| crystal | space group | system | functional | calculated band gap [eV] | experiment |
|---|---|---|---|---|---|
| KLiZnTe$_{2}$ | C2/m | (1 1 0) face, 8.3 Å film | N12-SX | 2.86 | - |
| beryllium nitride | R-3c | - | an optimally tuned hybrid | 6.21 | Be3N2 (Ia-3): band gap = 3.8 eV (film, ellipsometry) |
| iron monostannide | Pmma | - | DFT-HSE06 | 0.00 | FeSn (P6/mmm): band gap = 0 eV (metallic, no gap) |
| FeCo$_{3}$Ir$_{4}$ | I4/mmm | - | DFT-r2SCAN | 0.00 | - |
| Ca$_{3}$Sc$_{2}$TaN$_{6}$ | C2/m | - | DFT-r2SCAN | 0.00 | - |
| ordered In$_{0.25}$Al$_{0.75}$P$_{0.75}$Sb$_{0.25}$ | Amm2 | on the lattice of GaAl3P3Sb | PBEsol+D3(BJ) | 0.00 | - |
| ordered CdGe$_{0.5}$Si$_{0.5}$N$_{2}$ | I-42m | - | DFT-HSE06 | 1.68 | - |
| SrAg5 | F-43m | at 1 GPa | DFT (LDA) | 0.00 | - |
| ordered In$_{0.5}$Al$_{0.5}$S | Cc | - | B1WC | 1.65 | - |
| La$_{5}$AsTe$_{5}$ | C2/m | - | r2SCAN+rVV10 | 0.00 | - |
| Pb3Sn2Se2Te3 | R3m | - | DD-r2SCANH | 0.58 | - |
| Co$_{8}$Pd$_{3}$ | C2/m | - | BEEF-vdW | 0.00 | - |